compound	space group	system	theory	remark	result	experimental value
Ti<sub>3</sub>C<sub>2</sub>	#71	-	r2SCAN	-	cell volume per atom 12.1 Å3/atom	-
L12 FePd<sub>3</sub>	-	-	r2SCAN	-	density ρ 10.83 g/cm3; formation energy ΔE<sub>cp</sub> relative to the most competing phases 1 meV per atom; crystal binding energy relative to isolated atoms 4.40 eV atom⁻¹; density of states at the Fermi level 0.46 per eV per atom	-
Cs2TiGe3O9	P63/m	-	r2SCAN+rVV10	-	formation energy from the elements -2.28 eV atom⁻¹	-
Mg3Bi2	C2/m	-	PBEsol	-	lattice parameter along the a axis 8.044 Å; unit cell dimension b 4.667 Å; cell length c 7.334 Å; density ρ 5.921 g/cm3; average distance from each atom to its closest neighbor 2.954 Å; average nearest-neighbor distance around Bi (CN = 7) 3.019 Å	Mg3Bi2 (P-3m1): density = 5.945 g/cm³ (298 K)
Ba<sub>2</sub>Bi<sub>2</sub>O<sub>2</sub>Se<sub>3</sub>	#12	-	G0W0 with spin-orbit coupling	-	calculated electronic band gap 1.85 eV	-
KCrBr<sub>3</sub>	#62	-	r2SCAN	-	formation energy from the elements -1.39 eV atom⁻¹	-
KPd<sub>2</sub>TlAl	#139	-	r2SCAN+rVV10	-	cell volume per atom 22.4 Å3/atom	-
CaAl<sub>2</sub>	#191	-	r2SCAN	-	shear elastic modulus 41 GPa; elastic modulus 95 GPa	CaAl2 (Fd-3m): Young's modulus = 85.5 GPa (nanoindentation)
2H-WS2	P63/mmc	-	r2SCAN	-	electron effective mass 0.55 m0	-
TaH	#66	-	PBEsol	-	resistivity of a square wire of width 8 nm at room temperature 20.8 micro-ohm cm	-
SrMgSi	#194	-	LDA	-	density ρ 3.16 g/cm3; density of states at the Fermi level 0.12 per eV per atom	-
kyawthuite (BiSbO4)	C2/c	-	r2SCANh	-	formation energy from the elements -1.50 eV atom⁻¹	-
Ni<sub>2</sub>Ga<sub>3</sub>	#164	-	r2SCAN	-	product of resistivity and electron mean free path along the c direction 18.41 10⁻¹⁶ Ω m²	-
antifluorite Mg<sub>2</sub>Sn	-	-	PBEsol	-	DOS within ~0.2 eV of E<sub>F</sub> 0.080 states/eV per atom; polycrystalline shear modulus in the Voigt-Reuss-Hill approximation 28.85 GPa; E<sub>Hill</sub> 71.03 GPa; C<sub>11</sub> 76.80 GPa; C<sub>12</sub> 27.62 GPa; C<sub>44</sub> 32.10 GPa	shear modulus = 34.2 GPa (single crystal, isotropic average of measured single-crystal elastic constants), C11 = 82.4 GPa (300 K), C12 = 20.8 GPa, C44 = 36.6 GPa (300 K)
TaNbGe	#156	-	PBEsol	without LO-TO splitting	maximum zone-center phonon frequency (no LO-TO splitting) 278 cm⁻¹	-
CaF2-type CoSi<sub>2</sub>	-	at 2 GPa	PBEsol	-	electron-phonon mass enhancement parameter λ 0.371; electron mean free path (EMFP) at room temperature 11.13 nm	-